First-principles data

With first-order quasi-harmonic phonons in HSE06 (with r2SCAN's k-mesh correction), we obtain for AlSbO4 in Cmmm an orientationally averaged CLTE at T = 300 K calculated with HSE06 of 4.5 10⁻⁶/K, a mean α_L (HSE06, 300–1000 K) of 6.1 10⁻⁶/K, a HSE06-calculated mean Grüneisen constant at 300 K of 1.03, a (∂P/∂T)_V at 300 K (HSE06) of 2.85 MPa/K, a HSE06 bulk modulus (Reuss average) at 300 K of 209.8 GPa and a HSE06 isobaric heat capacity at 300 K of 102.0 J/(mol K).
Experimentally, CaO (Fm-3m) has a linear thermal expansion coefficient of 13 10⁻⁶/K (mean value up to 1200 C), a Grüneisen parameter of 1.19, a bulk modulus of 114.7 GPa (lime, 298 K, adiabatic, from single-crystal constants) and a heat capacity of 42.2 J/(mol K) (291 K). With first-order quasi-harmonic phonons in HSE06 (with r2SCAN's k-mesh correction), we obtain for CaO an orientationally averaged CLTE at T = 300 K calculated with HSE06 of 12.0 10⁻⁶/K, a mean α_L (HSE06, 300–1000 K) of 13.4 10⁻⁶/K, a HSE06-calculated mean Grüneisen constant at 300 K of 1.60, a (∂P/∂T)_V at 300 K (HSE06) of 4.01 MPa/K, a HSE06 bulk modulus (Reuss average) at 300 K of 108.6 GPa and a HSE06 isobaric heat capacity at 300 K of 42.8 J/(mol K).
When CaAl4O7 (C2/c) is measured, the linear thermal expansion coefficient is 5 10⁻⁶/K (273 to 1123 K), the bulk modulus is 123 GPa (single crystal, high-pressure synchrotron single-crystal X-ray diffraction) and the heat capacity is 48 cal/(mol K) (298 K). Calculations on CaAl4O7 in C2/c with first-order quasi-harmonic phonons in HSE06 (with r2SCAN's k-mesh correction) yield an orientationally averaged CLTE at T = 300 K calculated with HSE06 of 2.8 10⁻⁶/K, a mean α_L (HSE06, 300–1000 K) of 4.4 10⁻⁶/K, a HSE06-calculated mean Grüneisen constant at 300 K of 0.45, a (∂P/∂T)_V at 300 K (HSE06) of 1.00 MPa/K, a HSE06 bulk modulus (Reuss average) at 300 K of 118.2 GPa and a HSE06 isobaric heat capacity at 300 K of 199 J/(mol K).